We ran DFT (PBEsol) on cobalt titanium telluride (CoTi$_4$Te$_4$) in I4/m, No. 87 and found that its density is 6.94 g/cm³ and its states at Fermi level is 0.80 per eV per atom. We ran r2SCAN meta-GGA on ThOF2 in P63/mmc and found that its density is 9.14 g/cm³ and its cohesive energy is 6.98 eV/atom. As measured, ThOF2 (phase not stated) has a density of 9.1 g/cm³. When scandium indium nitride (Sc$_5$In$_2$N$_7$) in C2/m, No. 12 (C2/m atomic arrangement with 38% mixed pairs) is calculated with DFT (PBE) (remark: without LO-TO splitting), the top optical phonon is 602 cm⁻¹. When Sr2HfO4 in P21/c is calculated with r2SCAN meta-GGA, the energy of formation is -3.45 eV per atom. We ran PET-OMAD-S (machine-learned potential) on CaCu5-type YCu$_5$ and found that its shear modulus (Hill average) is 45.95 GPa, its Young's modulus (Hill average) is 121.4 GPa, its elastic constant C11 is 169.6 GPa, its elastic constant C12 is 81.58 GPa, its elastic constant C13 is 80.57 GPa and its elastic constant C33 is 194.2 GPa. When tantalum carbide (Ta$_5$C$_4$) in P$\bar{3}$m1, No. 164 is calculated with DFT (PBE), the energy of formation is -0.61 eV per atom. When ScTeCl in Cmcm, No. 63 is calculated with HSE06 hybrid DFT, the calculated least direct gap is 1.51 eV. When CoPtNiAl$_3$ intermetallic in P4mm, No. 99 is calculated with DFT (PBEsol), the lattice constant a is 2.836 Å, the lattice constant c is 9.271 Å, the density is 8.766 g/cm³ and the mean distance to the nearest neighbour is 2.496 Å. We ran r2SCAN meta-GGA on A15 Mo$_3$Ga in Pm$\bar{3}$n, No. 223 and found that its energy of formation is -0.19 eV per atom. When Mo3Ga (Pm-3n) is measured, the formation enthalpy is -66.4 kJ/mol (powder, high-temperature direct synthesis calorimetry). We ran optB88-vdW on MgCd2Ag3 in P-3m1 (remark: doubtful: it includes the strain energy of another functional's geometry) and found that its energy of mixing from MgAg and CdAg in the Pm-3m structure is -10.38 meV/atom. When GaBP$_2$ in P3m1, No. 156 (at a pressure of 6 GPa) is calculated with DFT-LDA (remark: doubtful: the gap is so narrow that the bands may be crossed or inverted), the calculated band gap is 0.10 eV. When hexagonal sodium phosphide (ε$_{biax}$ = +2% in the (0001) plane, all other strains zero) is calculated with PET-MAD-S 1.6 (machine-learned potential), the lowest optical phonon at the zone centre (negative if imaginary) is -40.54 cm⁻¹. When an atomically thin sheet of ordered InSe$_{0.5}$S$_{0.5}$ in R3m, No. 160 (2 layers thick) is calculated with rVV10, the cleavage energy is 0.33 J/m². We ran DFT (PBEsol) on wurtzite cadmium sulfide in P6$_3$mc, No. 186 (-2% [11$\bar{2}$0] uniaxial strain) (remark: doubtful) and found that its static permittivity is 9.6. In the lab, unstrained CdS (hexagonal, P63mc) shows a static permittivity of 8.9 (single crystal). We ran HSE06 hybrid DFT on hafnium oxide in Pmn2$_1$, No. 31 and found that its calculated least direct gap is 5.82 eV, its density is 10.46 g/cm³ and its energy above competing phases is 45 meV/atom. When HfO2 (monoclinic, P21/c) is measured, the smallest direct gap is 5.61 eV (powder, 300 K, diffuse reflectance). When HfO2 (phase not stated) is measured, the density is 10.1 g/cm³. We ran DFT (PBEsol) on L12 Co$_3$Al and found that its volume is 11.0 Å³ per atom. We ran r2SCAN+rVV10 on Cs2NaWCl6 in Fm-3m and found that its volume is 27.5 Å³ per atom. When ε-iron oxyhydroxide in Pmn2$_1$, No. 31 is calculated with r2SCAN meta-GGA, the largest atomic moment is 3.74 μB, the magnetisation is 0.00 T and the lead of parallel spins over the best other order is -298 meV per magnetic atom. In the lab, FeO(OH) (Pnma) shows an ordered moment of 3.8 μB (powder, for Fe, quoted from Bocquet and Kennedy). In the lab, FeO(OH) (goethite, Pnma) shows a saturation magnetisation of 0.0025 T (weak parasitic ferromagnetism, approximate). When PtPd2Ni3Si3 in Pm is calculated with MACE-MPA-0 (machine-learned potential), the shear modulus (Hill average) is 45.93 GPa and the Young's modulus (Hill average) is 126.2 GPa. We ran DFT (PBEsol) on sodium hexafluoroantimonate in Fm$\bar{3}$m, No. 225 (at a pressure of 6 GPa) and found that its lowest optical phonon at the zone centre (negative if imaginary) is -93.47 cm⁻¹. We ran TASK on RhSeCl in P6$_3$mc, No. 186 and found that its calculated excess of the least direct gap over the band gap in TASK is 0.25 eV. We ran LDA (VWN) on silicon carbide in P$\bar{6}$m2, No. 187 and found that its calculated band gap is 1.54 eV. In experiments on SiC (phase not stated), the band gap is 2.86 eV (298 K, one of two polymorphs). We ran DFT (PBE) on beta-chromium phosphate in Cmcm, No. 63 and found that its density is 3.83 g/cm³, its energy above competing phases is -30 meV/atom and its cohesive energy is 5.42 eV/atom. When YbPdBi in F-43m is calculated with r2SCAN+rVV10 (remark: the magnetic order is undecided), the net moment is 0.15 μB per atom. We ran HSE06 hybrid DFT on Ba2AgReO6 in R-3 and found that its calculated band gap is 2.64 eV. When an atomically thin sheet of AlPN$_2$ in C2/m, No. 12 (thickness 1 layer) is calculated with rev-vdW-DF2, the surface ionization energy is 6.16 eV. When rhombohedral Sb in R-3m (-1% biaxial strain in the (0001) plane) is calculated with r2SCAN meta-GGA, the Drude plasma energy (mean over directions) is 2.186 eV, the Drude plasma energy (in the basal plane) is 2.417 eV, the Drude plasma energy (along c) is 1.630 eV, the resistivity times mean free path, ρλ (mean over directions) is 89.03 10⁻¹⁶ Ω m², the resistivity times mean free path, ρλ (in the basal plane) is 76.56 10⁻¹⁶ Ω m² and the resistivity times mean free path, ρλ (along c) is 132.1 10⁻¹⁶ Ω m². We ran r2SCAN+rVV10 on HfP$_2$S$_6$ in Fdd2, No. 43 and found that its energy of formation is -0.78 eV per atom. We ran r2SCAN meta-GGA on KSn$_3$SbTe$_5$ in R3m, No. 160 and found that its density is 5.63 g/cm³, its energy above competing phases is -3 meV/atom and its cohesive energy is 2.86 eV/atom. When Rh2NbIn in Fm-3m is calculated with r2SCAN meta-GGA, the density is 10.56 g/cm³, the cohesive energy is 5.37 eV/atom and the states at Fermi level is 0.92 per eV per atom. When cesium manganese chloride (CsMnCl$_4$) in P2$_1$/c, No. 14 is calculated with r2SCAN+U, the energy of formation is -1.62 eV per atom. We ran r2SCAN+rVV10 on magnesium gallium nitride (Mg$_2$GaN) in P6$_3$/mmc, No. 194 and found that its density is 3.58 g/cm³, its energy above competing phases is 137 meV/atom, its cohesive energy is 3.39 eV/atom and its states at Fermi level is 0.27 per eV per atom.